First-principles data

Compound	Symmetry	Case	measured	Theory	Result
CsLi2AgPo2	C2/m	-	-	r2SCAN+rVV10	calculated E_gap 1.20 eV
alpha-Sn	Fd-3m, No. 227	(001) in-plane biaxial strain of +1.5%	unstrained Sn (Fd-3m): volume 34.19 Å³/atom (diffraction)	DFT-PBE	volume 37.4 Å3/atom
YSc4GaN6	P4mm	-	-	PBE0	calculated smallest direct gap 1.703 eV
La6MgInC2	Pmc21, No. 26	-	-	r2SCAN+rVV10	net magnetization 0.00 μB/atom
CdZn3S4	Pm, No. 6	-	-	Stillinger-Weber (force field)	volume 21.0 Å3/atom
Mg2RuH4	Cmcm, No. 63	-	-	r2SCAN+rVV10	Brillouin figure (n⁷p²/ρv)_max 189 10⁻⁹ m² s/kg; pressure coefficient of the mean refractive index 3.23 10⁻³ per GPa; maximum stress-optic coefficient 10.3 per TPa; maximum acousto-optic figure of merit M_2 for longitudinal waves 2.88 10⁻¹⁵ s³/kg
LiSnSe2	I41/amd, No. 141	-	-	isotropic Eliashberg theory in r2SCAN	superconducting critical temperature T_c from the isotropic Eliashberg equations 3.4 K
Fr4SnTe2Se	Cm, No. 8	-	-	r2SCAN+rVV10	volume 50.9 Å3/atom
Lu2OBrCl5	Cm, No. 8	-	-	rev-vdW-DF2	ρ_calc 4.29 g/cc; energy relative to competing phases 76 meV per atom
MoSSe	-	sheet, +1% biaxial strain in its plane	-	HSE06@PBE	calculated E_gap 1.92 eV
SnAsBr	P-3m1, No. 164	-	-	optB88-vdW	calculated minimum direct energy gap 0.49 eV
Zn2ScNbO6	R3, No. 146	-	-	DFT (r2SCAN)	ε_inf 4.87; lowest optical phonon frequency ω_opt(Γ) 70 1/cm; highest zone-centre phonon wavenumber with the longitudinal-optical (LO) correction 791 1/cm
RbYO2	P63/mmc, No. 194	-	-	DFT-PBE	net magnetization 0.00 μB/atom
TaNbMoC2	R3m, No. 160	-	-	DFT (LDA)	volume 11.9 Å3/atom
PdRuAs2S2	P21	-	-	r2SCAN+rVV10	energy relative to competing phases 1 meV per atom
beta-Ag2HgI4	-	-	-	DFT (r2SCAN)	electron effective mass 0.31 m_0
PdCu4Al2	C2/m, No. 12	-	-	DFT (r2SCAN)	calculated E_gap 0.00 eV
Na4OBr2	I4/mmm, No. 139	-	-	DFT (r2SCAN)	formation energy per atom -1.63 eV atom⁻¹
Mn5O8	C2/m	-	density 4.85 g/cm³ (monoclinic, 293 K)	DFT-PBE	ρ_calc 4.90 g/cc; energy relative to competing phases -16 meV per atom; cohesive energy 5.09 eV atom⁻¹; density of states at the Fermi level 0.05 per eV per atom
Ta3Mo2Se2	I4/mmm, No. 139	-	-	vdW-DF3-opt2	volume 18.2 Å3/atom
B2NP	P-4m2, No. 115	[001] axis strained uniaxially by +4.5%	-	B3LYP	calculated smallest direct gap 2.387 eV
BaCu2Se2	I4/mmm	-	-	optB86b-vdW	net magnetization 0.00 μB/atom
Tl3BSe3	P21/m, No. 11	-	-	DFT (r2SCAN)	formation energy per atom -0.40 eV atom⁻¹
LaYS3	Cmcm	-	-	r2SCAN+rVV10	volume 24.3 Å3/atom